First-principles data

Q: What does MS2 give for RbSb in P212121?
A: The lattice parameter a is 7.225 angstrom, the b is 7.406 angstrom and the cell length c is 12.867 angstrom.
In experiments on it, a = 7.315, b = 7.197, c = 12.815 Å (on the paper's own axes).

Task: estimate the r2SCAN+U result for K3WO5 in P4/nmm, #129.
Answer: formation energy from the elements -2.0 eV/atom

Q: What does MACE-MPA-0 (machine-learned potential) give for Cu2ZrTe3 in C2/m, #12 (at a pressure of 8 GPa)?
A: The minimum optical phonon frequency ω_min at the Γ point (imaginary modes negative) is 41.48 cm⁻¹.

Q: What does r2SCAN give for SrSiTeO6 in P312 (remark: signs depend on the cell's orientation)?
A: The piezoelectric constant d14 is -4.4 pC/N and the piezoelectric constant d22 is -1.8 pC/N.

Task: estimate the r2SCAN result for Y2NiGe2 in C2/m, #12.
Answer: saturation magnetisation μ_0M_s 0.072 T and spin polarization P at the Fermi energy 44 %

Task: estimate the r2SCAN result for Pd2HfSb in P63/mmc, #194.
Answer: shear elastic modulus 38.2 GPa, modulus of elasticity in tension 106 GPa, Poisson coefficient 0.38, calculated density 11.5 g cm⁻³, hydrostatic bulk modulus 150 GPa and elastic anisotropy index Aᵁ 0.34

Q: What does r2SCAN + spin-orbit coupling give for V2FeRu in P4/mmm, #123?
A: The local orbital moment on V for spin quantisation along the c axis is -0.006 μB, the local orbital moment on Ru for spin quantisation along the c axis is 0.006 μB, the vanadium orbital moment m_orb for S ∥ a is -0.009 μB and the ruthenium orbital moment m_orb for S ∥ a is 0.008 μB.

Task: estimate the r2SCAN+rVV10 result for AgMg2InTe4 in I-42m.
Answer: formation energy from the elements -0.7 eV/atom

Task: estimate the r2SCAN result for Zr6MoRh in I4/mmm.
Answer: elastic constant C11 175 GPa, elastic constant C12 105 GPa, elastic constant C13 81.0 GPa, elastic constant C33 157 GPa, elastic constant C44 37.6 GPa and elastic constant C66 75.3 GPa

Task: estimate the r2SCAN result for Ru2MoSi in P4/mmm, #123.
Answer: avg. Bader charge (Ru) -0.75 e, avg. Bader charge (Mo) 0.65 e and avg. Bader charge (Si) 0.85 e

Q: What does r2SCAN give for Ti6Nb2Bi in P21/m, #11?
A: The nearest-neighbour spacing d(Ti–Ti) is 2.72 angstrom, the Ti–Nb nearest-neighbor distance is 2.75 angstrom and the Ti–Bi nearest-neighbor distance is 2.91 angstrom.

Task: estimate the r2SCAN+rVV10 with HSE06 band edges result for a N-for-Te substitution in zinc-blende cadmium(II) telluride.
Answer: (-1/0) defect level above the top of the valence band 0.07 eV and (-1/0) defect level below the bottom of the conduction band 1.50 eV
Measurements on CdTe (F-43m) find a defect level above the valence band of 56 meV, or 0.056 eV (for N, acceptor, photoluminescence) and a defect level above the valence band of 57 meV, or 0.057 eV (for N, acceptor, Te site, hole concentration 2.75e17 cm-3, C-V and photoluminescence).

Task: estimate the a dielectric-dependent hybrid + spin-orbit coupling result for the junction between β-Al0.75Ga1.25O3 and β-Al0.25In0.25Ga1.5O3, strained to β-Ga2O3 (001).
Answer: conduction band offset ΔEc (positive if lower in β-Al0.75Ga1.25O3) -0.641 eV, theoretical band gap of β-Al0.75Ga1.25O3 5.714 eV and theoretical band gap of β-Al0.25In0.25Ga1.5O3 5.036 eV

Q: What does r2SCAN+U give for InVO3 in P-1, #2?
A: The volume per atom is 11 A^3/atom.

Q: What does r2SCAN+U give for MnRuO4 in I41md, #109 (T = 600 K)?
A: The median phonon mean free path for heat conduction is 26 nm, the median group velocity of heat-carrying phonons is 4.0 km/s and the median relaxation time τ of the heat carriers is 6.0 ps.

Task: estimate the HSE06 result for Y on La's site next to a vacancy of O in hexagonal La2O3 in P-3m1.
Answer: (+1/+2) defect level above the top of the valence band 3.94 eV, (+1/+2) defect level below the bottom of the conduction band 1.36 eV, (0/+1) defect level above the top of the valence band 4.16 eV, (0/+1) defect level below the bottom of the conduction band 1.15 eV, (-2/0) defect level above the top of the valence band 5.09 eV and (-2/0) defect level below the bottom of the conduction band 0.22 eV

Q: What does AM05 give for Sc4Co3 in R-3m, #166?
A: The electronic DOS in a window of about ±0.2 eV centered on the Fermi energy is 0.612 states/eV per atom.

Task: estimate the r2SCAN result for Sr2CaTi3Pd6Sb6(01-13) surface in P-3m1, #164.
Answer: E_surf 0.9 J/m²

Task: estimate the HSE06 result for Hf2Cr3Pt in R-3m, #166.
Answer: electronic DOS in a window of about ±0.2 eV centered on the Fermi energy 0.792 states/eV per atom

Q: What does r2SCAN, with independent particles give for Fe3Co4Ge in Im-3m, #229?
A: The film extinction coefficient at 193 nm is 1.96, the index of refraction of the film at 193 nm is 1.68 and the thickness giving an optical density (OD) of 3 at a wavelength of 193 nm is 55 nm.

Q: What does HSE06 + spin-orbit coupling give for the junction between In0.5Ga0.5As and In0.0625Al0.1875Ga0.75As, strained to In0.25Al0.75As (001)?
A: The conduction band offset ΔEc (positive if lower in In0.5Ga0.5As) is 0.359 eV, the valence band offset ΔEv (positive if lower in In0.0625Al0.1875Ga0.75As) is 0.127 eV, the theoretical band gap of In0.5Ga0.5As is 0.727 eV and the theoretical band gap of In0.0625Al0.1875Ga0.75As is 1.21 eV.

Task: estimate the band alignment in G0W0 (on r2SCAN's bands) result for Ca2Ti3O8(31-1) surface in C2/m, #12.
Answer: G0W0 ionization potential of the most stable surface 7.83 eV and E_vac − E_CBM (G_0W_0) 2.94 eV

Q: What does r2SCAN give for cubic barium tin oxide in Pm-3m, #221 (T = 300 K)?
A: The median phonon mean free path for heat conduction is 16 nm, the median group velocity of heat-carrying phonons is 3.3 km/s and the median relaxation time τ of the heat carriers is 6.8 ps.

Q: What does r2SCAN give for SrMg11Zn in C2/m, #12?
A: The ε″ (interband, 3 eV) is 4.2 and the ε″ (interband, 5 eV) is 0.99.